Q: What does DFT (LDA) give for beta1-Ni<sub>3</sub>Si (remark: doubtful)?
A: The near-Fermi-level density of states (DOS, window half-width ≈ 0.2 eV) is 0.439 states/eV per atom.

Task: estimate the BLYP result for trigonal Nb<sub>2</sub>B (space group P-3m1) (lattice fixed to that of Nb<sub>2</sub>C).
Answer: near-Fermi-level density of states (DOS, window half-width ≈ 0.2 eV) 0.668 states/eV per atom and mean Fermi velocity ⟨v<sub>F</sub>⟩ 3.919 10⁵ m/s

Q: What does DFT-r2SCAN give for trigonal Ti<sub>4</sub>Mo<sub>2</sub>CN (space group P-3m1)?
A: The near-Fermi-level density of states (DOS, window half-width ≈ 0.2 eV) is 0.812 states/eV per atom.

Q: What does DFT-PBEsol give for tetragonal NiRu (space group P4/mmm)?
A: The near-Fermi-level density of states (DOS, window half-width ≈ 0.2 eV) is 1.298 states/eV per atom, the mean Fermi velocity ⟨v<sub>F</sub>⟩ is 3.922 10⁵ m/s, the Hill shear modulus is 133.1 GPa, the Hill Young's modulus E<sub>H</sub> is 346.1 GPa, the c<sub>11</sub> is 443.1 GPa and the c<sub>12</sub> is 214.5 GPa.

Task: estimate the DFT-PBEsol result for hexagonal W<sub>2</sub>MoC<sub>3</sub> (space group P-6m2).
Answer: near-Fermi-level density of states (DOS, window half-width ≈ 0.2 eV) 0.177 states/eV per atom, Hill shear modulus 279.1 GPa, Hill Young's modulus E<sub>H</sub> 678.2 GPa, c<sub>11</sub> 700.5 GPa, c<sub>12</sub> 244.5 GPa and c<sub>13</sub> 185.6 GPa

Q: What does DFT-PBEsol give for L12 LaPd<sub>3</sub> (space group Pm-3m) (under biaxial strain of -3.6% in the (001) plane)?
A: The near-Fermi-level density of states (DOS, window half-width ≈ 0.2 eV) is 0.262 states/eV per atom, the mean Fermi velocity ⟨v<sub>F</sub>⟩ is 6.982 10⁵ m/s, the intraband plasma frequency ω<sub>p</sub> (isotropic average) is 4.665 eV, the ħω_p,ab is 4.602 eV, the bare c-axis plasma frequency ω<sub>p</sub>,c is 4.790 eV and the product of resistivity and electron mean free path, averaged over directions is 17.82 10⁻¹⁶ Ω m².

Q: What does DFT-r2SCAN give for hexagonal ScC<sub>2</sub> (space group P6/mmm) (lattice fixed to that of ScB<sub>2</sub>)?
A: The near-Fermi-level density of states (DOS, window half-width ≈ 0.2 eV) is 0.464 states/eV per atom, the mean Fermi velocity ⟨v<sub>F</sub>⟩ is 6.295 10⁵ m/s, the intraband plasma frequency ω<sub>p</sub> (isotropic average) is 7.685 eV, the ħω_p,ab is 8.507 eV, the bare c-axis plasma frequency ω<sub>p</sub>,c is 5.697 eV and the product of resistivity and electron mean free path, averaged over directions is 6.083 10⁻¹⁶ Ω m².

Task: estimate the DFT-PBE result for trigonal VZr<sub>2</sub>CN<sub>2</sub> (space group P3m1).
Answer: near-Fermi-level density of states (DOS, window half-width ≈ 0.2 eV) 0.419 states/eV per atom

Q: What does PBE+D3(BJ) give for trigonal CdZn<sub>2</sub>Sb<sub>2</sub> (space group P-3m1)?
A: The near-Fermi-level density of states (DOS, window half-width ≈ 0.2 eV) is 0.260 states/eV per atom.

Q: What does DFT (LDA) give for cubic Fe<sub>3</sub>Al (space group Fm-3m)?
A: The near-Fermi-level density of states (DOS, window half-width ≈ 0.2 eV) is 0.933 states/eV per atom, the mean Fermi velocity ⟨v<sub>F</sub>⟩ is 2.288 10⁵ m/s, the spin polarization P close to the Fermi level is -27.84 % and the maximum site-projected spin moment is 2.306 μ_B.
In the lab, it shows an ordered moment of 1.46 μB (D03, for Fe, 298 K, A site, neutron diffraction).

Q: What does DFT-PBEsol give for tetragonal Ti<sub>3</sub>CN<sub>2</sub> (space group I4/mmm)?
A: The near-Fermi-level density of states (DOS, window half-width ≈ 0.2 eV) is 0.344 states/eV per atom, the intraband plasma frequency ω<sub>p</sub> (isotropic average) is 6.268 eV, the ħω_p,ab is 6.755 eV, the bare c-axis plasma frequency ω<sub>p</sub>,c is 5.156 eV, the product of resistivity and electron mean free path, averaged over directions is 8.289 10⁻¹⁶ Ω m² and the bulk resistivity × MFP, basal plane is 7.282 10⁻¹⁶ Ω m².

Task: estimate the WC result for cubic LiGa (space group Fd-3m) (remark: doubtful).
Answer: near-Fermi-level density of states (DOS, window half-width ≈ 0.2 eV) 0.125 states/eV per atom

Q: What does DFT-PBEsol give for tetragonal MnRuPt<sub>3</sub>Ni<sub>3</sub> (space group P4mm) (under biaxial strain of +3% in the (001) plane)?
A: The near-Fermi-level density of states (DOS, window half-width ≈ 0.2 eV) is 1.283 states/eV per atom, the spin polarization P close to the Fermi level is -12.44 % and the maximum site-projected spin moment is 3.549 μ_B.

Task: estimate the DFT-PBE result for tetragonal NbCo<sub>2</sub>Al (space group P4/mmm) (lattice fixed to that of NbRu<sub>2</sub>Al).
Answer: near-Fermi-level density of states (DOS, window half-width ≈ 0.2 eV) 0.553 states/eV per atom, mean Fermi velocity ⟨v<sub>F</sub>⟩ 2.993 10⁵ m/s, spin polarization P close to the Fermi level 76.27 % and maximum site-projected spin moment 1.069 μ_B
Experimentally, unstrained NbCo2Al (Fm-3m) has an ordered moment of 0.67 μB (for Co).

Task: estimate the DFT-PBE result for A15 V<sub>3</sub>Ge (space group Pm-3n).
Answer: near-Fermi-level density of states (DOS, window half-width ≈ 0.2 eV) 1.492 states/eV per atom

Task: estimate the DFT-PBEsol result for HfRhCoAl (space group P4mm) (on the lattice of TiRhCoAl).
Answer: near-Fermi-level density of states (DOS, window half-width ≈ 0.2 eV) 0.527 states/eV per atom, mean Fermi velocity ⟨v<sub>F</sub>⟩ 3.516 10⁵ m/s, intraband plasma frequency ω<sub>p</sub> (isotropic average) 3.939 eV, ħω_p,ab 4.186 eV, product of resistivity and electron mean free path, averaged over directions 13.04 10⁻¹⁶ Ω m² and bulk resistivity × MFP, basal plane 11.87 10⁻¹⁶ Ω m²